Computed values

| Formula | Symmetry | Theory | Result | measured |
|---|---|---|---|---|
| Mn2Al3Si3O11(OH)3 | P21/m | PBE0 | C33 278 GPa; C44 64.2 GPa; C66 92.2 GPa | - |
| BaSi2 | P6/mmm | r²SCAN | C33 108.5 GPa; C44 48.55 GPa; Poisson's ratio νH in the Hill approximation 0.283; polycrystalline P-wave velocity 4.648 km s⁻¹; polycrystalline shear wave velocity 2.558 km s⁻¹; Debye temperature ΘD from the average sound velocity 290.3 K | BaSi2 (Pnma): longitudinal speed of sound 4.1 km/s (measured sound velocity), Debye temperature 260 K |